1. wolframite-type ScNbO4 (P2/c): DD-PBE0 calculated smallest direct gap 5.273 eV; vs observed: optical gap 4.8 eV (from a fit with excitons, not a Tauc plot, at room temperature, by diffuse reflectance, on a powder)
2. SrSn4Se5 (Immm), -3% uniaxial strain along [010]: HISS calculated smallest direct gap 0.461 eV, energy relative to the unstrained cell 11.55 meV/atom, uniaxial stress, positive in tension -4.672 GPa